Simulation summary

We ran r²SCAN on Pt4NiSc5 in P4/mmm and found that its CIELAB lightness L* is 75, its CIE a* is 3, its b* is 30 and its CIELAB chroma is 30.
We ran r²SCAN+U on AgCuF4 in P21/c and found that its Ag 4d electron count per atom (filled states) is 9.3, its Ag 4d-band center vs. VBM (occupied states) is -2.24 eV, its Cu 3d electron count per atom (filled states) is 9.1, its Cu 3d-band center vs. VBM (occupied states) is -2.90 eV, its F 2p electron count per atom (filled states) is 5.7 and its F 2p-band center vs. VBM (occupied states) is -3.25 eV.
When ordered chalcopyrite zinc tin diphosphide (+0.8% equibiaxial strain in (100)) is calculated with r²SCAN, the min. optical phonon freq. at Γ (imag. as negative) is 86.63 1/cm, the κ_l,avg (300 K) is 35.22 W/mK, the 300 K lattice thermal conductivity (LTC) transverse to the c axis is 34.77 W/mK, the c-axis phonon thermal conductivity κ_ph at T = 300 K is 36.11 W/mK and the direction-averaged lattice contribution to the thermal conductivity at 300 K with every element isotopically pure is 40.16 W/mK. When unstrained ZnSnP2 (I-42d) is measured, the thermal conductivity is 4.2 W/(m K) (polycrystal, 300 K, flash thermal diffusivity).
When Al2B3P4As in R3m is calculated with SevenNet-l3i5 (machine-learned potential), the shear modulus (VRH average) is 55.15 GPa, the Young's modulus (Voigt–Reuss–Hill average) is 140.7 GPa, the elastic modulus C11 is 163.7 GPa, the elastic modulus C12 is 54.68 GPa, the elastic modulus C13 is 64.03 GPa and the elastic modulus C33 is 279.5 GPa.
We ran r²SCAN+U on MnMg2K3F9 in P-3m1 and found that its VB effective density of states at 300 K is 2.3e+21 cm⁻³, its E(VB) − E(VB−1) in the spin channel of the valence-band maximum is 0.00 eV and its energy distance to the opposite-spin VBM is 2.88 eV.
When phosphorus at the carbon position next to a vacant silicon site in 4H-carborundum in P63mc is calculated with r²SCAN (remark: P_C–v_Si(0) can rearrange into a lower defect; P_C–v_Si can rearrange into a lower defect; v_Si can rearrange into a lower defect), the binding energy (> 0 is attractive) for P_C (q = +1) + Vac_Si (q = -1) ⇌ (P_C-Vac_Si) (q = 0) is 2.58 eV.
We ran r²SCAN + spin-orbit coupling on Fe2CoPdN in P4/mmm and found that its N orbital magnetic moment (spin quantization axis along a) is 0.002 Bohr magnetons.
When Sn2Tl2CsCl7 in Imm2 is calculated with r²SCAN+rVV10, the electric field gradient V_zz at Sn is -11.9 ×10²¹ V/m² and the (V_xx − V_yy)/V_zz at the Sn site is 0.23.